Calculated properties

| compound | symmetry | case | functional | volume [Å³/atom] | experiment |
|---|---|---|---|---|---|
| C₂₀H₈F₁₂N₂O₈Ru₂ | P1̄ | - | r2SCAN+rVV10 | 11.5 | - |
| Mg4HfTi3N8 | P2/m | - | r2SCAN+rVV10 | 10.1 | - |
| magnesium nickel silicide (Mg₂Ni₄Si₃) | Cmce | - | r²SCAN | 12.8 | - |
| Cu-Zr compound CuZr | Cm | -3% uniaxial deformation along [001] | SevenNet-l3i5 (machine-learned potential) | 17.6 | - |
| Hf-Ni-Al compound Hf₂NiAl₃ | R3̄m | - | r²SCAN | 16.1 | - |
| Ba-Sr-Ni-Pb compound BaSrNi₂Pb₆ | Amm2 | - | LDA | 26.2 | - |
| MgHg₄S₄Se | R3m | -0.8% (0001) biaxial strain | PBEsol | 25.3 | - |
| strontium copper niobium oxide (Sr₅CuNb₃₆O₉₆) | P1 | - | r²SCAN | 13.0 | - |
| 2H-molybdenum ditelluride | P6₃/mmc | -0.5% uniaxial deformation along [11̄00] | rVV10 | 26.5 | unstrained MoTe2 (P63/mmc): volume = 24.96 Å³/atom (diffraction) |
| Ni2Pd3Cu2Au | P4mm | - | r²SCAN | 13.3 | - |
| Hf₂BN | Cmcm | - | PBEsol | 12.1 | - |
| lanthanum cobalt gallium nitride (La₂Co₂Ga₂N) | C2/m | - | r²SCAN | 18.5 | - |
| thallium mercury scandium fluoride (TlHgScF₆) | P312 | - | r²SCAN | 18.7 | - |
| RbTlIBr | P4/mmm | - | r2SCAN+rVV10 | 42.0 | - |
| cubic perovskite KTO | - | - | r²SCAN | 12.7 | volume = 12.69 Å³/atom (298 K, diffraction) |
| ordered AlSb₀.₆₂₅As₀.₃₇₅ | R3 | - | AM05 | 24.3 | - |
| C₁₅H₁₂BrNO | P2₁ | - | r2SCAN+rVV10 | 10.0 | - |
| copper cadmium indium selenide (Cu₂CdIn₂Se₅) | C222₁ | - | HSE06 | 25.7 | - |
| magnesium beryllium lead arsenide (MgBePb₂As₄) | I4̄ | - | PBE0 | 25.8 | - |
| Sc-Ir-Pd compound Sc₃IrPd₂ | P4/mmm | - | r²SCAN | 17.4 | - |
| Hf-Nb-Cu compound HfNbCu | P4/nmm | - | r²SCAN | 17.1 | - |
| ZrTe₂ (zirconium ditelluride) | R3̄m | - | r2SCAN+D4 | 32.7 | - |
| barium oxide (Ba₂O) | P4/nmm | - | optPBE-vdW | 40.8 | - |
| CuCoP₂O₇ | P1 | - | r2SCAN+U | 11.0 | volume = 10.79 Å³/atom (293 K, diffraction) |